Computed values

HSE06 hybrid DFT run on K₂Ru(NO)(NO₂)₂Cl₃ (P2₁/m) finished: computed band gap = 3.52 eV
r2SCAN meta-GGA run on ScPd14Te (P4/mmm) finished: computed band gap = 0.00 eV
LAK run on CaMgSi (Pnma) finished: computed band gap = 0.27 eV [measured: band gap = 0.26 eV (photoemission)]
B3LYP run on AlN (F-43m) finished: computed band gap = 5.25 eV [measured: band gap = 5.34 eV (zinc blende, indirect)]